Computed values

r2SCAN+rVV10 predicts that C12H11ClN4O2 (P-1) has a theoretical least direct gap of 2.89 eV. MS0 predicts that CCl$_{2}$F$_{3}$I (Cmce, orthorhombic) has a theoretical band gap of 2.59 eV. HSE06 gives LiTlMnBr$_{6}$ (P312, trigonal) a sizes of the largest moments within atomic spheres (Mn) of 4.53 μB. r2SCAN with HSE06 band edges gives interstitial O in LuTaO4 (I41/a) (in the growth that favours it most) (remark: further charges may be stable) a formation energy with Fermi level at valence band top (charge +1) of 2.01 eV, a formation energy with Fermi level at valence band top (charge 0) of 2.88 eV, a formation energy with Fermi level at valence band top (charge -1) of 5.33 eV and a formation energy with Fermi level at valence band top (charge -2) of 7.71 eV. r2SCAN gives Ti5Co4Ga (P4/mmm) a magnetic moment of 0.47 μB per atom. r2SCAN+rVV10 gives SnGe$_{2}$As$_{3}$ (C2/m, monoclinic) an elastic constant (C11) of 43.5 GPa, an elastic constant (C12) of 32.1 GPa, an elastic constant (C13) of 15.3 GPa, an elastic constant (C22) of 121 GPa, an elastic constant (C23) of 11.6 GPa and an elastic constant (C33) of 98.0 GPa. r2SCAN predicts that interstitial C in amorphous ZnSnO3 (mean over sites) (remark: the same calculation in HSE06 failed its lab check; a learned potential made the glass; only 3 of 6 sites gave a value) has a transition level above valence band (0/-1) of 2.25 eV and a transition level above valence band (-1/-2) of 1.81 eV. r2SCAN+rVV10 with HSE06 band edges gives CaTe (100) (Fm-3m) contacted by MoO$_{2}$ (001) (P4$_{2}$/mnm) (remark: this method failed a lab check: a barrier's change between two metals on one substrate) an electron barrier of 1.85 eV and a hole barrier of 0.18 eV. r2SCAN predicts that Cu10Zn (C2/m) has a resistivity times mean free path along worst axis of 7.68 ×10⁻¹⁶ Ω m². HSE06 gives Ru3Co2 (I4/mmm) (+2.4% uniaxial strain along [001]) a theoretical band gap of 0.00 eV. r2SCAN+rVV10 predicts that Li2PbGeCl6 (R3) has a nearest neighbours (Li–Cl) of 2.40 Å, a nearest neighbours (Ge–Cl) of 2.46 Å and a nearest neighbours (Pb–Cl) of 2.77 Å. r2SCAN+rVV10 predicts that La3CoTe (Pnma) has a magnetic moment of 0.00 μB per atom. OFR2 predicts that AgAuCu$_{3}$In (P-3m1, trigonal) (P-3m1 atomic arrangement with 100% mixed pairs) (remark: doubtful: it includes the strain energy of another functional's geometry) has a formation energy of 0.00 eV per atom. r2SCAN+rVV10 gives Ca$_{2}$Y$_{3}$Te$_{6}$ (C2/m, monoclinic) a theoretical band gap of 0.00 eV. r2SCAN+rVV10 gives Se-Ge-S glass (20 at.% Ge and 9 at.% S, balance Se) (remark: a learned potential made the glass) a density of 4.004 g/cm³, a Young's modulus of 12.555 GPa, a mean coordination of 2.400, a mean bond length of 2.351 Å and a formation energy of -0.104 eV/atom. a dielectric-dependent hybrid with spin–orbit coupling gives Ba0.5Pb0.5ZrO3/SrZrO3 on PbHfO3(001) (remark: this method failed a lab check: barrier for electrons) an electron barrier from the first layer into the second of 0.645 eV. r2SCAN+rVV10 predicts that Ba$_{2}$Cu$_{2}$Te$_{2}$S (C2/m, monoclinic) (remark: without LO-TO splitting) has a highest zone-center phonon of 260 cm⁻¹. r2SCAN predicts that Sr2MgAg4Sn3 (P-4m2) has a wavelength (dip in reflectance) of 400 nm and a reflectance (dip in reflectance) of 42 %. HSE06 gives a C–Sn defect pair ($\mathrm{C_{i}}$–$\mathrm{Sn_{Si}}$) in diamond cubic silicon (Fd-3m, cubic) a transition level above valence band (+1/0) of 0.33 eV, a transition level below conduction band (+1/0) of 0.82 eV, a transition level above valence band (0/-1) of 1.07 eV and a transition level below conduction band (0/-1) of 0.08 eV. r2SCAN gives CeRh$_{2}$Si$_{2}$ (I4/mmm, tetragonal) a bulk modulus of 138 GPa. Measurements on CeRh2Si2 (I4/mmm) find a bulk modulus of 139 GPa (295 K, X-ray powder diffraction to 13 GPa). r2SCAN gives Cu2CmO4 (I41/a) a sizes of spin moments (with spin-orbit coupling, Cm) of 6.25 μB. r2SCAN gives KBi$_{2}$CuS$_{4}$ (Cmc2$_{1}$, orthorhombic) a static dielectric constant of 94.2. r2SCAN predicts that Ba2Pt6GaSi (R-3m) has a resistivity times mean free path along worst axis of 61.6 ×10⁻¹⁶ Ω m². r2SCAN+rVV10 shifted to the HSE06 gap predicts that C$_{4}$H$_{3}$KN$_{2}$O$_{4}$ (C2/c, monoclinic) has an onset of direct absorption at 1 per μm of 4.13 eV, a theoretical onset above band gap of 0.04 eV, an onset of direct absorption at 10 per μm of 4.17 eV, a direct absorption at 589 nm of 0.00 per μm and an efficiency of an ideal solar cell 0.5 μm thick by direct absorption of 0.0 %.